Calculated properties

tetragonal ZnCdGe2P4 (I-4, No. 82); HSE06; formation energy -0.2 eV/atom
tetragonal Pd2Ba3O7 (I4/mmm, No. 139); r²SCAN; formation energy -1.8 eV/atom
PbCl2-type barium dichloride; r²SCAN; formation energy -2.9 eV/atom; vs lab value: formation enthalpy -858.5 kJ/mol (298 K, experimental value from the JANAF tables)
tetragonal HfNb2CN2 (I4/mmm, No. 139); PBE (remark: doubtful: it includes the strain energy of another functional's geometry); formation energy -1.1 eV/atom
rhombohedral RhRbTe2 (R-3m, No. 166); r2SCAN+rVV10; formation energy -0.7 eV/atom
cubic OsScCaH6 (F-43m, No. 216); r²SCAN; formation energy -0.5 eV/atom
monoclinic Gd4AsP2 (C2/c, No. 15); r²SCAN; formation energy -1.5 eV/atom
tetragonal W4LaNa5O16 (I41/a, No. 88); r²SCAN; formation energy -2.5 eV/atom
U4O7 (P-43m); r²SCAN; formation energy -3.5 eV/atom
tetragonal LiKS (P4/nmm, No. 129); HSE06; formation energy -1.3 eV/atom
hexagonal LiNbO2 (lithium niobite) (P63/mmc, No. 194); PBEsol; formation energy -2.5 eV/atom
tetragonal In3P2As (I-4m2, No. 119); PBEsol; formation energy -0.2 eV/atom
monoclinic AuAgLi2S2 (C2/c, No. 15); PBEsol; formation energy -0.7 eV/atom
L21 InTiCu2; r²SCAN; formation energy -0.2 eV/atom
monoclinic Ag2LiK3As2 (C2/m, No. 12); HSE06; formation energy -0.5 eV/atom
orthorhombic NaK3Ge4 (Cmcm, No. 63); r²SCAN; formation energy -0.3 eV/atom
Zn2P2S6 (C2/m); r2SCANh; formation energy -0.6 eV/atom
trigonal HfZnTeO6 (P312, No. 149); r2SCANh; formation energy -2.1 eV/atom
rhombohedral Ca2AsBr (R-3m, No. 166); PET-OMAD-S (machine-learned potential); formation energy -1.6 eV/atom
PdGa2S4 (P21/c); r2SCAN+rVV10; formation energy -0.7 eV/atom
Rb2BiInBr6 (P-1); r2SCAN+rVV10; formation energy -1.3 eV/atom
tetragonal HfSeI (P42/mmc, No. 131); r2SCAN+rVV10; formation energy -1.3 eV/atom
orthorhombic Ca2CuO3 (dicalcium cuprate) (Immm, No. 71); HSE06; formation energy -2.2 eV/atom
trigonal TaSeS (P-3m1, No. 164); r2SCAN+rVV10; formation energy -1.1 eV/atom